1. NaAsTe2 (Cc): an optimally tuned hybrid (PBE-based, with a spin-orbit correction) theoretical lowest direct band gap minus fundamental band gap from the optimally tuned hybrid 0.40 eV
2. rock-salt MgSe (Fm-3m): DFT-r2SCAN V/N 20.4 Å³ per atom
3. β-InGaO3(100): r2SCAN+rVV10 surface ionisation energy 6.96 eV
4. antifluorite Rb2S (Fm-3m), at 2 GPa: r2SCAN+rVV10 (remark: doubtful) harmonic average of the effective mass of holes over crystal directions 2.412 m0
5. Nb2W (Cmme): DFT-r2SCAN V/N 17.2 Å³ per atom
6. TlMnF4 (C2/c): r2SCAN+U+rVV10 mass density 6.34 g/cm3, decomposition energy (negative if stable) -33 meV/atom
7. AlSi2O5(OH) (P1): r2SCAN+D4 ΔEf -2.79 eV per atom; vs expt.: Al2Si4O10(OH)2 (pyrophyllite, P-1): formation enthalpy = -5637.9 kJ/mol (298 K)
8. LiGa (Fd-3m), -3% biaxial strain in the (001) plane: DFT-PBEsol (remark: doubtful) conduction-electron mean free path at room temperature 15.31 nm
9. Nb3Al2C (P4_132): r2SCAN+rVV10 V/N 14.8 Å³ per atom
10. alpha-gallium(III) fluoride: DFT-r2SCAN theoretical maximum gap around the Fermi energy 6.221 eV, theoretical energy separation between the highest filled and lowest empty states 6.221 eV; vs expt.: band gap = 9.6 eV (rhombohedral)
11. CsTh2Te6 (Amm2): DFT-HSE06 mass density 6.52 g/cm3
12. VNb2C (P63/mmc): DFT-PBEsol (remark: not the ground state) mass density 7.427 g/cm3, average nearest-neighbor distance 2.331 Å, cell length a 3.065 Å, unit cell dimension c 13.68 Å, average distance from the V site to its 12 nearest neighbors 2.922 Å
13. Ru2AuAl3(100) (Cmmm): the study of a molecule's splitting in DFT (r2SCAN, on a path from the gas that only a learned potential relaxed) (remark: on the RuAl side of (100)) r2SCAN E_act for surface dissociation of H2 (gas-phase initial state) 0.00 eV
14. rubidium tribromide (RbBr3) (I4/mcm): DFT-r2SCAN ΔEf -1.03 eV per atom; vs expt.: RbBr3 (Pnma): formation enthalpy = -100 kcal/mol (298 K)
15. Ru4AlSi3 (R3): DFT-r2SCAN mass density 8.14 g/cm3, decomposition energy (negative if stable) 74 meV/atom, atomisation energy per atom 6.00 eV per atom, DOS at EF 0.32 per eV per atom
16. TiNiGe (F-43m), constrained to the TiPtGe lattice: rSCAN harmonic average of the effective mass of holes over crystal directions 0.799 m0, highest spin magnetic moment among all atomic sites 0.000 μ_B
17. Sc2Nb3 (I4/mmm), wavelength: 633, thickness: 10: DFT-PBE minimum plasma energy over polarizations 3.00 eV, R(633 nm) 61 %, −Re(ε)/Im(ε) at a wavelength of 633 nm 0.35, CIE L* 80, colour coordinate a* 1, b* (yellowness/blueness) 4
18. rhombohedral lanthanum aluminium oxide, compare: elements: BEEF-vdW DFT formation energy E_form (BEEF-vdW) -3.330 eV per atom, standard deviation σ_BEEF of the formation energy E_f 0.341 eV per atom; vs expt.: formation enthalpy = -1801.6 kJ/mol (perovskite, 298 K)
19. bismuth monotelluride (BiTe) (Fm-3m): DFT-PBE theoretical band gap 0.00 eV
20. perchlorate of potash (KClO4) (I4_1/a): DFT-PBE mass density 2.35 g/cm3, decomposition energy (negative if stable) 48 meV/atom, atomisation energy per atom 3.08 eV per atom; vs expt.: KClO4 (orthorhombic, Pnma): density = 2.524 g/cm³ (284 K, listed as specific gravity)
21. LiZnIn (P-6m2), wavelength: 300, thickness: 10: PBEsol, from the optical spectrum ωp,intra 6.52 eV
22. cobaltic fluoride (CoF3) (R-3c): r2SCAN+rVV10 maximum on-site magnetic moment 3.01 μ_B, net magnetization 0.00 T; vs expt.: ordered moment = 4.4 μB (for Co, 4.2 K)
23. FrCs2Cd3As3 (P-62m): HSEsol ΔEf -0.44 eV per atom
24. K2SCl6 (Fm-3m): DFT-r2SCAN V/N 25.8 Å³ per atom
25. ordered ZrI1.25Br0.75 (Pm): HSEsol ΔEf -1.22 eV per atom
26. Tl2V2Br5F (P-1): r2SCAN+U+rVV10 mass density 5.75 g/cm3, decomposition energy (negative if stable) 47 meV/atom
27. LaBeN2 (Immm): DFT-r2SCAN ΔEf -1.11 eV per atom
28. MgZnSn (F-43m): DFT (LDA) C44 30.78 GPa, ν (Hill average) 0.303, aggregate compressional wave velocity VP 4.174 km/s, isotropic aggregate VS 2.220 km/s, Debye characteristic temperature from elastic data 269.6 K
29. 2H-moly disulfide (P6_3/mmc): r2SCAN+D4, averaged at 300 K mean hole effective mass mh* 0.76 m0; vs expt.: hole mass = 0.8 m_e (2H, in the basal plane, 20 K, ARPES)
30. Ge5C3 (P-43m): DFT-PBEsol incompressibility 135 GPa
31. LaTiO3Br (C2/m): r2SCANh magnetization M 0.00 μB per atom
32. ZnSn3O4 (I4mm), ultrathin sheet, 2-layer: PBE+D3(BJ) cleaving energy 0.49 J m⁻²